First-principles data

Ba2CdSe2F2 (P-4m2); WC; mean atomic volume 24.4 Å³/atom
CrSbSe2 (R-3m); DFT-r2SCAN; mean atomic volume 23.9 Å³/atom
Fe2P-type BaCl2; optB88-vdW; mean atomic volume 29.8 Å³/atom; vs observed: BaCl2 (Fm-3m): volume 32.95 Å³/atom (diffraction)
Ga4AlN4P (R3m); PET-OMAD-S (machine-learned potential); mean atomic volume 12.7 Å³/atom
Sc3InN0.25C0.75 (Pm-3m), chemically disordered alloy; DFT-r2SCAN; mean atomic volume 18.5 Å³/atom
Sr7SnN6 (Pbcn); DFT-r2SCAN; mean atomic volume 19.7 Å³/atom
LiOH (P4/nmm); r2SCAN+D4; mean atomic volume 8.6 Å³/atom; vs observed: volume 9.08 Å³/atom (diffraction)
ScRh4Si2 (Pnma); DFT-r2SCAN; mean atomic volume 14.1 Å³/atom
sulvanite Cu3NbTe4; DFT-r2SCAN; mean atomic volume 26.5 Å³/atom
GaAl3As3Sb (Amm2); DFT-r2SCAN; mean atomic volume 24.5 Å³/atom
Y3CoGaS7 (P6_3), FM state; DFT-r2SCAN; mean atomic volume 20.5 Å³/atom
AgAlTe2 (R-3m); DFT-r2SCAN; mean atomic volume 30.0 Å³/atom; vs observed: AgAlTe2 (I-42d): volume 29.31 Å³/atom (diffraction)
Li3SbO4 (I-43m); DFT-r2SCAN; mean atomic volume 9.4 Å³/atom; vs observed: Li3SbO4 (P2/c): volume 9.49 Å³/atom (293 K, diffraction)
YVI5 (P2/c); r2SCAN+U+rVV10; mean atomic volume 37.9 Å³/atom
Ba2Si3O8 (P21), -1.5% biaxial strain in the (001) plane; DFT-r2SCAN; mean atomic volume 15.4 Å³/atom; vs observed: unstrained Ba2Si3O8 (P21): volume 15.67 Å³/atom (diffraction)
C10H10O2S2 (C2/c), biaxially strained by -0.75% in the (010) plane; HSE06+D3; mean atomic volume 10.5 Å³/atom; vs observed: unstrained C10H10O2S2 (C2/c): volume 10.54 Å³/atom (153 K, diffraction)
Na3Np3HfS8 (R-3m); DFT-r2SCAN; mean atomic volume 24.8 Å³/atom
SrPdH4 (Immm); MACE-MPA-0 (machine-learned potential); mean atomic volume 12.6 Å³/atom
Ti2NbCu2Zn5 (P4/mbm); DFT-r2SCAN; mean atomic volume 14.4 Å³/atom
Ti2Pd2SnGe (Pm); DFT-r2SCAN; mean atomic volume 18.4 Å³/atom
CsOsBr6 (R-3m), at 1 gigapascals; MACE-MPA-0 (machine-learned potential); mean atomic volume 35.7 Å³/atom
WO2(SO4) (P2_1/c); HSE06+D3; mean atomic volume 13.2 Å³/atom
Cd3Zn17O20 (Pmm2); DFT-HSE06; mean atomic volume 12.5 Å³/atom
ReO2 (P4_2/mnm); DFT-r2SCAN; mean atomic volume 10.8 Å³/atom; vs observed: ReO2 (Pbcn): volume 10.41 Å³/atom (diffraction)